r²SCAN predicts that Ti$_{4}$C$_{3}$N in Pm-3m, cubic has a 300 K volume of 10.05 Å³/atom, a crystal density (300 K) of 4.99 g/cm3, a B$_{static}$ of 273 GPa, a bulk modulus at 0 K of 266 GPa, a bulk modulus at 300 K of 263 GPa and a Cp at 300 K of 139.2 J/(mol K).
r²SCAN predicts that BaAl4Sb2O12 in I4/m has a 300 K volume of 11.40 Å³/atom, a crystal density (300 K) of 5.22 g/cm3, a B$_{static}$ of 162 GPa, a bulk modulus at 0 K of 157 GPa, a bulk modulus at 300 K of 156 GPa and a Cp at 300 K of 329 J/(mol K).
r²SCAN predicts that InGaN2 in I-42d has a 300 K volume of 13.43 Å³/atom, a crystal density (300 K) of 6.57 g/cm3, a B$_{static}$ of 166 GPa, a bulk modulus at 0 K of 162 GPa, a bulk modulus at 300 K of 161 GPa and a Cp at 300 K of 74.8 J/(mol K).
r²SCAN predicts that BaTi$_{4}$O$_{9}$ in Pmmn, orthorhombic has a 300 K volume of 12.60 Å³/atom, a crystal density (300 K) of 4.45 g/cm3, a B$_{static}$ of 152 GPa, a bulk modulus at 0 K of 149 GPa, a bulk modulus at 300 K of 146 GPa and a Cp at 300 K of 269 J/(mol K). In the lab, it shows a density of 4.55 g/cm³ (298 K).
r²SCAN gives Ag$_{3}$BiCd$_{2}$O$_{6}$ in C2/m, monoclinic a 300 K volume of 15.85 Å³/atom, a crystal density (300 K) of 7.45 g/cm3, a B$_{static}$ of 96 GPa, a bulk modulus at 0 K of 94 GPa, a bulk modulus at 300 K of 93 GPa and a Cp at 300 K of 256 J/(mol K).
r²SCAN predicts that hexagonal TaSi$_{2}$ has a 300 K volume of 14.53 Å³/atom, a crystal density (300 K) of 9.03 g/cm3, a B$_{static}$ of 194 GPa, a bulk modulus at 0 K of 191 GPa, a bulk modulus at 300 K of 188 GPa and a Cp at 300 K of 66.6 J/(mol K). When it is measured, the volume is 14.47 Å³/atom (diffraction), the density is 9.14 g/cm³ (given as specific gravity), the bulk modulus is 192.5 GPa (295 K, resonant ultrasound spectroscopy) and the heat capacity is 65.34 J/(mol K) (298.15 K).
r²SCAN predicts that SrAg$_{2}$Ge$_{2}$ in I4/mmm, tetragonal has a 300 K volume of 21.88 Å³/atom, a crystal density (300 K) of 6.81 g/cm3, a B$_{static}$ of 69 GPa, a bulk modulus at 0 K of 67 GPa, a bulk modulus at 300 K of 64 GPa and a Cp at 300 K of 126.0 J/(mol K). When it is measured, the volume is 21.49 Å³/atom (diffraction).
r²SCAN gives CoSb$_{3}$ skutterudite a 300 K volume of 23.41 Å³/atom, a crystal density (300 K) of 7.52 g/cm3, a B$_{static}$ of 92 GPa, a bulk modulus at 0 K of 91 GPa, a bulk modulus at 300 K of 89 GPa and a Cp at 300 K of 95.2 J/(mol K). In the lab, CoSb3 (Im-3) shows a volume of 23.69 Å³/atom (diffraction), a density of 7.64 g/cm³ (skutterudite) and a bulk modulus of 84 GPa (skutterudite).
r²SCAN gives LSO (Lu$_{2}$SiO$_{5}$) a 300 K volume of 12.92 Å³/atom, a crystal density (300 K) of 7.36 g/cm3, a B$_{static}$ of 108 GPa, a bulk modulus at 0 K of 109 GPa, a bulk modulus at 300 K of 108 GPa and a Cp at 300 K of 144.8 J/(mol K). In the lab, Lu2SiO5 (C2/c) shows a volume of 12.84 Å³/atom (293 K, diffraction), a density of 7.4 g/cm³ and a bulk modulus of 113 GPa (polycrystal, 295 K, impulse excitation).
r2SCAN+rVV10 predicts that GeTe2 in I-42d has a 300 K volume of 34.14 Å³/atom, a crystal density (300 K) of 5.31 g/cm3, a B$_{static}$ of 12 GPa, a bulk modulus at 0 K of 12 GPa, a bulk modulus at 300 K of 11 GPa and a Cp at 300 K of 72.3 J/(mol K).
r²SCAN gives Ta$_{4}$AlC$_{3}$ MAX phase a 300 K volume of 12.87 Å³/atom, a crystal density (300 K) of 12.68 g/cm3, a B$_{static}$ of 246 GPa, a bulk modulus at 0 K of 242 GPa, a bulk modulus at 300 K of 239 GPa and a Cp at 300 K of 157.6 J/(mol K). Experiment gives Ta4AlC3 (P63/mmc) a volume of 12.64 Å³/atom (293 K, diffraction), a density of 12.92 g/cm³ (α, theoretical density from lattice parameters), a bulk modulus of 261 GPa (high-pressure X-ray diffraction) and a heat capacity of 185 J/(mol K) (β, ceramic, 298 K).
r²SCAN predicts that Al$_{2}$Ge$_{2}$O$_{7}$ in C2/c, monoclinic has a 300 K volume of 11.55 Å³/atom, a crystal density (300 K) of 4.07 g/cm3, a B$_{static}$ of 116 GPa, a bulk modulus at 0 K of 114 GPa, a bulk modulus at 300 K of 114 GPa and a Cp at 300 K of 185 J/(mol K). Measurements on Al2Ge2O7 (C2/c) find a volume of 11.39 Å³/atom (diffraction).
r²SCAN predicts that rutile MgF$_{2}$ in P4$_{2}$/mnm, tetragonal has a 300 K volume of 11.01 Å³/atom, a crystal density (300 K) of 3.13 g/cm3, a B$_{static}$ of 105 GPa, a bulk modulus at 0 K of 100 GPa, a bulk modulus at 300 K of 99 GPa and a Cp at 300 K of 61.2 J/(mol K). In the lab, it shows a volume of 10.88 Å³/atom (diffraction), a density of 3.148 g/cm³ (sellaite), a bulk modulus of 101.6 GPa (rutile, isothermal, converted from adiabatic, ultrasonic) and a heat capacity of 61.54 J/(mol K) (sellaite, 298 K).
r2SCAN+U predicts that Ca$_{2}$Mn$_{3}$O$_{8}$ in C2/m, monoclinic has a 300 K volume of 11.66 Å³/atom, a crystal density (300 K) of 4.08 g/cm3, a B$_{static}$ of 143 GPa, a bulk modulus at 0 K of 138 GPa, a bulk modulus at 300 K of 137 GPa and a Cp at 300 K of 239 J/(mol K). In experiments on it, the volume is 11.53 Å³/atom (diffraction) and the bulk modulus is 130 GPa (monoclinic layered, 120 K, high-pressure neutron powder diffraction).
r²SCAN gives B1 TiC a 300 K volume of 10.23 Å³/atom, a crystal density (300 K) of 4.86 g/cm3, a B$_{static}$ of 262 GPa, a bulk modulus at 0 K of 256 GPa, a bulk modulus at 300 K of 254 GPa and a Cp at 300 K of 34.6 J/(mol K). When it is measured, the volume is 10.13 Å³/atom (diffraction), the density is 4.8 g/cm³, the bulk modulus is 242 GPa (cubic, polycrystal, 293 K) and the heat capacity is 33.62 J/(mol K) (298.15 K).
r2SCAN+rVV10 gives LaAuSb in P63/mmc a 300 K volume of 26.97 Å³/atom, a crystal density (300 K) of 9.39 g/cm3, a B$_{static}$ of 72 GPa, a bulk modulus at 0 K of 72 GPa, a bulk modulus at 300 K of 69 GPa and a Cp at 300 K of 75.0 J/(mol K). When it is measured, the volume is 26.13 Å³/atom (295 K, diffraction).
r²SCAN predicts that zeta-Mn$_{2}$N in Pbcn, orthorhombic has a 300 K volume of 11.28 Å³/atom, a crystal density (300 K) of 6.08 g/cm3, a B$_{static}$ of 110 GPa, a bulk modulus at 0 K of 108 GPa, a bulk modulus at 300 K of 106 GPa and a Cp at 300 K of 65.4 J/(mol K). Measurements on Mn2N (phase not stated) find a density of 6.51 g/cm³ (X-ray).
r²SCAN gives L12-ordered Cu$_{3}$Ag a 300 K volume of 13.15 Å³/atom, a crystal density (300 K) of 9.42 g/cm3, a B$_{static}$ of 142 GPa, a bulk modulus at 0 K of 139 GPa, a bulk modulus at 300 K of 132 GPa and a Cp at 300 K of 99.6 J/(mol K).
r²SCAN predicts that B2 ZrCo has a 300 K volume of 16.65 Å³/atom, a crystal density (300 K) of 7.49 g/cm3, a B$_{static}$ of 133 GPa, a bulk modulus at 0 K of 132 GPa, a bulk modulus at 300 K of 130 GPa and a Cp at 300 K of 48.6 J/(mol K). In experiments on it, the volume is 16.29 Å³/atom (diffraction), the density is 7.7 g/cm³ and the bulk modulus is 140 GPa (polycrystal, 296 K, ultrasonic).
r²SCAN gives RuSi4P4 in P1 a 300 K volume of 16.94 Å³/atom, a crystal density (300 K) of 3.67 g/cm3, a B$_{static}$ of 128 GPa, a bulk modulus at 0 K of 126 GPa, a bulk modulus at 300 K of 125 GPa and a Cp at 300 K of 180.9 J/(mol K).
r²SCAN gives Zn2PN3 in Cmc21 a 300 K volume of 10.55 Å³/atom, a crystal density (300 K) of 5.35 g/cm3, a B$_{static}$ of 195 GPa, a bulk modulus at 0 K of 190 GPa, a bulk modulus at 300 K of 188 GPa and a Cp at 300 K of 100.8 J/(mol K).
r²SCAN predicts that ordered Ga$_{0.5}$Al$_{0.5}$N in Pmc2$_{1}$, orthorhombic has a 300 K volume of 10.98 Å³/atom, a crystal density (300 K) of 4.71 g/cm3, a B$_{static}$ of 204 GPa, a bulk modulus at 0 K of 199 GPa, a bulk modulus at 300 K of 198 GPa and a Cp at 300 K of 32.8 J/(mol K).
r2SCAN+rVV10 gives wurtzite InSb a 300 K volume of 34.84 Å³/atom, a crystal density (300 K) of 5.64 g/cm3, a B$_{static}$ of 46 GPa, a bulk modulus at 0 K of 45 GPa, a bulk modulus at 300 K of 45 GPa and a Cp at 300 K of 48.4 J/(mol K). Experimentally, InSb (F-43m) has a volume of 33.98 Å³/atom (diffraction), a bulk modulus of 46.7 GPa (298 K, from single-crystal elastic constants) and a heat capacity of 49.5 J/(mol K) (298.15 K). Experimentally, InSb (zincblende, F-43m) has a density of 5.7751 g/cm³ (300 K).
r²SCAN gives ordered Hf$_{0.25}$Ti$_{0.75}$C in Pm-3m, cubic a 300 K volume of 10.90 Å³/atom, a crystal density (300 K) of 7.05 g/cm3, a B$_{static}$ of 252 GPa, a bulk modulus at 0 K of 247 GPa, a bulk modulus at 300 K of 244 GPa and a Cp at 300 K of 36.2 J/(mol K).
r²SCAN predicts that pyrochlore-type In$_{2}$Si$_{2}$O$_{7}$ has a 300 K volume of 9.65 Å³/atom, a crystal density (300 K) of 6.22 g/cm3, a B$_{static}$ of 263 GPa, a bulk modulus at 0 K of 255 GPa, a bulk modulus at 300 K of 251 GPa and a Cp at 300 K of 189 J/(mol K). Experiment gives In2Si2O7 (C2/m) a volume of 11.89 Å³/atom (300 K, diffraction) and a density of 5112 kg/m³, or 5.112 g/cm³.
r2SCAN+U predicts that FeTa$_{2}$O$_{6}$ in P4$_{2}$/mnm, tetragonal has a 300 K volume of 11.73 Å³/atom, a crystal density (300 K) of 8.08 g/cm3, a B$_{static}$ of 205 GPa, a bulk modulus at 0 K of 201 GPa, a bulk modulus at 300 K of 199 GPa and a Cp at 300 K of 172.8 J/(mol K). In experiments on it, the volume is 11.58 Å³/atom (diffraction) and the density is 7.9 g/cm³ (tapiolite, 298 K).
r²SCAN predicts that hexagonal MgB$_{2}$ has a 300 K volume of 9.70 Å³/atom, a crystal density (300 K) of 2.62 g/cm3, a B$_{static}$ of 149 GPa, a bulk modulus at 0 K of 143 GPa, a bulk modulus at 300 K of 142 GPa and a Cp at 300 K of 49.8 J/(mol K). Experiment gives it a volume of 9.68 Å³/atom (diffraction), a density of 2.57 g/cm³, a bulk modulus of 147.2 GPa and a heat capacity of 11.59 cal/(mol K) (293 K).
r2SCAN+U+rVV10 predicts that SnMoO$_{2}$ in P2/c, monoclinic has a 300 K volume of 15.12 Å³/atom, a crystal density (300 K) of 6.77 g/cm3, a B$_{static}$ of 121 GPa, a bulk modulus at 0 K of 119 GPa, a bulk modulus at 300 K of 118 GPa and a Cp at 300 K of 83.6 J/(mol K).
r²SCAN gives YNiSb in F-43m a 300 K volume of 21.37 Å³/atom, a crystal density (300 K) of 6.98 g/cm3, a B$_{static}$ of 98 GPa, a bulk modulus at 0 K of 97 GPa, a bulk modulus at 300 K of 94 GPa and a Cp at 300 K of 72.6 J/(mol K). Measurements on it find a volume of 20.96 Å³/atom (diffraction).
r²SCAN gives α-ZrSi in Pnma a 300 K volume of 17.82 Å³/atom, a crystal density (300 K) of 5.56 g/cm3, a B$_{static}$ of 148 GPa, a bulk modulus at 0 K of 146 GPa, a bulk modulus at 300 K of 144 GPa and a Cp at 300 K of 44.6 J/(mol K). In experiments on it, the volume is 17.41 Å³/atom (diffraction) and the density is 5.65 g/cm³ (FeB type, x-ray).
r²SCAN predicts that UFe₄Al₈ in I4/mmm, no. 139 has a 300 K volume of 14.89 Å³/atom, a crystal density (300 K) of 5.81 g/cm3, a B$_{static}$ of 117 GPa, a bulk modulus at 0 K of 114 GPa, a bulk modulus at 300 K of 111 GPa and a Cp at 300 K of 298 J/(mol K). When UFe4Al8 (I4/mmm) is measured, the density is 5.85 g/cm³ (ThMn12 type).
r²SCAN gives ordered In$_{0.75}$Al$_{0.25}$N in Cm, monoclinic a 300 K volume of 14.29 Å³/atom, a crystal density (300 K) of 6.21 g/cm3, a B$_{static}$ of 154 GPa, a bulk modulus at 0 K of 150 GPa, a bulk modulus at 300 K of 149 GPa and a Cp at 300 K of 37.4 J/(mol K).